Computed values

HISS predicts that TiMnRhGe (F-43m) (remark: without LO-TO splitting) has a highest optical phonon frequency at Γ of 299 cm⁻¹.

HSE06 gives WIrTiAl (No. 216) (remark: without LO-TO splitting) a highest optical phonon frequency at Γ of 330 cm⁻¹.

r²SCAN gives CuNbO3 (No. 167) (remark: has imaginary modes; without LO-TO splitting) a highest optical phonon frequency at Γ of 792 cm⁻¹.

GGA-PBEsol gives Ba2CrSbO6 (No. 225) (remark: without LO-TO splitting) a highest optical phonon frequency at Γ of 730 cm⁻¹.

GGA-PBEsol predicts that MgAu3B (Amm2) (remark: without LO-TO splitting) has a highest optical phonon frequency at Γ of 522 cm⁻¹.

r²SCAN predicts that Ba2ZnF8 (C2/m) (remark: has imaginary modes; without LO-TO splitting) has a highest optical phonon frequency at Γ of 554 cm⁻¹.

HSE06 gives NbGe2 (niobium digermanide) (No. 139) (remark: without LO-TO splitting) a highest optical phonon frequency at Γ of 222 cm⁻¹.

MACE-MPA-0+D3(BJ) (machine-learned potential) gives Ca4Zn2N2AsP (No. 6) (remark: without LO-TO splitting) a highest optical phonon frequency at Γ of 569 cm⁻¹.

optPBE-vdW predicts that infinite-layer SrCuO2 (P4/mmm) (remark: without LO-TO splitting) has a highest optical phonon frequency at Γ of 482 cm⁻¹. Experiment gives SrCuO2 (Cmcm) a highest zone-centre phonon of 580 cm⁻¹ (single crystal, polarized far-infrared reflectivity fit).

r²SCAN predicts that Bi5Ir2O12 (No. 12) (remark: has imaginary modes; without LO-TO splitting) has a highest optical phonon frequency at Γ of 623 cm⁻¹.

PET-MAD-S 1.6 (machine-learned potential) predicts that Pb3CdS2Se2 (No. 160) (+2.4% shear deformation between [11-20] and [1-100]) (remark: without LO-TO splitting) has a highest optical phonon frequency at Γ of 241 cm⁻¹.

r²SCAN predicts that Ga4AlP4Sb (No. 44) (-3% biaxial strain parallel to (001), zero out-of-plane strain) (remark: without LO-TO splitting) has a highest optical phonon frequency at Γ of 478 cm⁻¹.

r²SCAN gives ZrCuSiAs-type CaFeAsF (remark: without LO-TO splitting) a highest optical phonon frequency at Γ of 341 cm⁻¹.

HSE06 predicts that PbMgBiH (No. 129) (at the lattice parameters of BaMgBiH) (remark: without LO-TO splitting) has a highest optical phonon frequency at Γ of 575 cm⁻¹.

GGA-PBEsol predicts that Zn5S3Te2 (No. 5) (+3% [010] uniaxial strain, lateral dimensions fixed) (remark: without LO-TO splitting) has a highest optical phonon frequency at Γ of 298 cm⁻¹.

SOGGA11 gives ZnHgSe2 (No. 156) (at the lattice parameters of CdHgSe2) (remark: without LO-TO splitting) a highest optical phonon frequency at Γ of 172 cm⁻¹.

GGA-PBEsol gives phenacite-type germanium nitride (remark: without LO-TO splitting) a highest optical phonon frequency at Γ of 890 cm⁻¹. As measured, Ge3N4 (Fd-3m) has a highest zone-centre phonon of 856 cm⁻¹ (powder, Raman spectroscopy).

r2SCAN+D3(BJ) predicts that ZnGa2SiN4 (I-42m) (remark: without LO-TO splitting) has a highest optical phonon frequency at Γ of 824 cm⁻¹.

MACE-MPA-0+D3(BJ) (machine-learned potential) predicts that RbZnP (No. 187) (remark: without LO-TO splitting) has a highest optical phonon frequency at Γ of 295 cm⁻¹.

GGA-PBEsol predicts that TiAlSe (No. 129) (remark: without LO-TO splitting) has a highest optical phonon frequency at Γ of 435 cm⁻¹.

PET-OMAD-S (machine-learned potential) predicts that V4W (No. 166) (external pressure of 12 GPa) (remark: without LO-TO splitting) has a highest optical phonon frequency at Γ of 283 cm⁻¹.

r²SCAN gives Wadsley–Roth Nb9VO25 (remark: has imaginary modes; without LO-TO splitting) a highest optical phonon frequency at Γ of 1001 cm⁻¹.

PET-OMat-S (machine-learned potential) predicts that Cu3AlNi2 (No. 156) (at the lattice parameters of Ru3AlNi2) (remark: without LO-TO splitting) has a highest optical phonon frequency at Γ of 322 cm⁻¹.

GGA-PBEsol predicts that Hf4ZnN2S (No. 187) (remark: without LO-TO splitting) has a highest optical phonon frequency at Γ of 542 cm⁻¹.